DFT results

compound	space group	case	observed	functional	average volume per atom [Å³/atom]
cubic RhH	F-43m, no. 216	-	-	r²SCAN	8.8
monoclinic Na₇Pd₂As	C2/m, no. 12	-	-	r²SCAN	27.0
tetragonal Ba₂CuIrN₂	P4₂/mnm, no. 136	-	-	r²SCAN	20.0
cubic Cs₂LiVO₄	F-43m, no. 216	-	Cs2LiVO4 (Cmc21): volume 19.02 Å³/atom (diffraction)	r²SCAN	18.2
cubic Ag₂S	Pn-3m, no. 224	-	Ag2S (P21/c): volume 18.93 Å³/atom (diffraction)	GGA-PBE	26.9
hexagonal ordered Ta₀.₅Nb₀.₅C	P-6m2, no. 187	-	-	r²SCAN	11.5
trigonal Hf₂VN₃	P-3m1, no. 164	-	-	PET-OMAD-S (machine-learned potential)	10.4
monoclinic Gd₆C₂O₅	C2/m, no. 12	-	-	GGA-PBE	16.7
layered Li₂MnO₃	-	-	volume 8.24 Å³/atom (diffraction)	r²SCAN+U	8.2
tetragonal Mn₅CoGa₂	I-42d, no. 122	-	-	r²SCAN	13.0
alpha-Ti	P63/mmc	-2.4% biaxial strain in the (0001) plane	unstrained Ti (P63/mmc): volume 17.64 Å³/atom (diffraction)	SevenNet-l3i5 (machine-learned potential)	17.2
C49 TiSi₂	-	-	TiSi2 (Fddd): volume 14.14 Å³/atom (diffraction)	PET-OMAD-S (machine-learned potential)	13.9